Calculated properties

formula  space group  case  functional  γel [mJ/(mol K²)]  expt.
Ti2MgO4  Cmcm  -  PBEsol+DMFT  9.170  -
GaRuMnNb  F-43m  -4.5% biaxial strain in the (001) plane  PBEsol+DMFT  20.796  -
Al3PtNb2  Cmmm  -  PBEsol+DMFT  4.680  -
Sn2AuNi  P-3m1  -  PBEsol+DMFT  4.724  -
MnRu5Al10  I4mm  -  PBEsol+DMFT  60.72  -
NbO2  R3m  -  PBEsol+DMFT  15.375  -
Co2LaSiP(100)  I4mm  3.9 Å film  PBEsol+DMFT  9.895  -
delafossite CoPdO2  -  at 5 GPa  PBEsol+DMFT  1.356  CoPdO2 (R-3m) at ambient pressure: Sommerfeld coefficient = 1.28 mJ/(mol K²)
RuI3  P-31m  -  PBEsol+DMFT  27.504  -
NbTa3Pb2Ba2O12  I4mm  -  PBEsol+DMFT  22.46  -
Zn3Fe3Ru2OsTa3  Imm2  -  PBEsol+DMFT  57.10  -
AuPd  P-3m1  -  PBEsol+DMFT  3.048  -
Pt2Fe4NbTa  P4/mmm  1 + 1 superlattice  PBEsol+DMFT  58.224  -
V2AlC  R-3m  -  PBEsol+DMFT  10.560  V2AlC (MAX phase, P63/mmc): Sommerfeld coefficient = 9.08 mJ/(mol K²) (low-temperature heat capacity)
WVSe3Te  P3m1  -  PBEsol+DMFT  21.060  -
MoHfTaS6  P3m1  -  PBEsol+DMFT  6.462  -
CsCl-type HfCo  -  -  PBEsol+DMFT  8.748  -
SnAuTi4C2  P-6m2  -  PBEsol+DMFT  16.768  -
NbTa3C5  Cm  -  PBEsol+DMFT  7.704  -
AlNb3C  Cmcm  -  PBEsol+DMFT  5.490  -
Al2CoY  Cmcm  on the lattice of YPdAl2  PBEsol+DMFT  9.208  -
AlCuCoRu  P4mm  +4.5% shear strain between [001] and [110]  PBEsol+DMFT  19.092  -
Cu2NiSiSe4  Fmm2  -  PBEsol+DMFT  27.632  -
GaCu3Ti2  P2/m  -  PBEsol+DMFT  26.502  -